Task: give the experimental result for BiI3 (trigonal layered, R-3, hexagonal axes, Z = 6).
Answer: unit-cell volume 1015 Å³, or 42.30 Å³ per atom

Q: What unit-cell volume has been measured for Sb2Te3 (tetradymite, R-3m, hexagonal axes, 15 atoms per cell, 298 K)?
A: 474 Å³, or 31.60 Å³ per atom.

Task: give the experimental result for PrZn (Pm-3m, Z = 1, diffraction).
Answer: unit-cell volume 50 Å³, or 25.00 Å³ per atom

Task: give the experimental result for EuGa3Co2 (Cmcm, Z = 4, diffraction).
Answer: unit-cell volume 404.3 Å³, or 16.84 Å³ per atom

Task: give the experimental result for U2TlSe6 (Immm, 18 atoms per cell, 100 K, diffraction).
Answer: unit-cell volume 485.4 Å³, or 26.97 Å³ per atom

Task: give the experimental result for B4C (rhombohedral, R-3m, hexagonal axes, Z = 9).
Answer: unit-cell volume 333.5 Å³, or 7.41 Å³ per atom

Task: give the experimental result for KErS2 (α-NaFeO2 type, R-3m, hexagonal axes, Z = 3, X-ray diffraction).
Answer: unit-cell volume 300.6 Å³, or 25.05 Å³ per atom

Q: What unit-cell volume has been measured for Au2Bi (C15 (Cu2Mg type), Fd-3m, 24 atoms per cell)?
A: 500.6 Å³, or 20.86 Å³ per atom.